DFT results

r2SCAN meta-GGA gives Ca1 H1 Na1 O4 Si1 [P21, monoclinic] a spontaneous polarization of 6.3 μC cm⁻², a barrier height for polarisation switching, upper bound of 6.5 meV atom⁻¹, an upper limit on the depth of the polar energy well of 6.5 meV atom⁻¹, an upper bound on the theoretical polarization switching field of 21.3 MV/cm and an energy of the nonpolar reference structure relative to the polar phase of 6.5 meV atom⁻¹.

r²SCAN+U+rVV10 gives Cl9 Cs3 Mn2 Tl1 [P-3m1, trigonal] a mean net atomic charge of Cs from Bader analysis of 0.88 e, a mean net atomic charge of Tl from Bader analysis of 0.99 e, a mean net atomic charge of Mn from Bader analysis of 1.48 e and a mean net atomic charge of Cl from Bader analysis of -0.73 e.

r²SCAN + SOC predicts that molybdenum(IV) telluride (MoTe2) [P-6m2, hexagonal] (remark: The undoped crystal's own electrons and holes change the coefficient by 10 μV/K or more up to 10¹⁹ per cm³ at 900 K, and the second set's often at heavier doping and lower temperature too. Those values hang on the gap, and on giving electrons and holes the same relaxation time. r2SCAN usually makes a gap too narrow. HSE06 gives these bands a gap of 1.17 eV) has an intrinsic electrical conductivity divided by the relaxation time at 600 K of 0.0016 ×10¹⁸ per Ω m s and an intrinsic electrical conductivity divided by the relaxation time at 900 K of 0.059 ×10¹⁸ per Ω m s.

r²SCAN+U gives Fe1 O8 P2 W1 [P21/m, monoclinic] an average volume of iron atoms by Bader partitioning of 10.3 Å^3, an average volume of tungsten atoms by Bader partitioning of 11.6 Å^3, an average volume of phosphorus atoms by Bader partitioning of 2.8 Å^3 and an average volume of oxygen atoms by Bader partitioning of 14.6 Å^3.

Measurements on NaVSi2O6 (C2/c) find a bulk modulus of 114.7 GPa (single crystal, single-crystal XRD in diamond-anvil cell to 11 GPa). r²SCAN+D3 predicts that NaVSi2O6 pyroxene has a bulk elastic modulus of 126 GPa.

r²SCAN+rVV10 predicts that stannous metaphosphate (SnP2O6) [P21/c, monoclinic] has a mean net atomic charge of Sn from Bader analysis of 1.59 e, a mean net atomic charge of P from Bader analysis of 3.87 e and a mean net atomic charge of O from Bader analysis of -1.56 e.

r2SCAN meta-GGA gives Al9 La2 Pd3 [C2/c, monoclinic] an enthalpy of formation of -0.70 eV/atom.

r2SCAN meta-GGA gives CsCl-type LuPd [Pm-3m, cubic] a ratio of absorption cross-section to particle volume for a small sphere suspended in water at wavelengths of 400 to 700 nm of 39 μm²/μm³ and a ratio of absorption cross-section to particle volume for a small sphere suspended in water at wavelengths of 700 to 1350 nm of 4.8 μm²/μm³.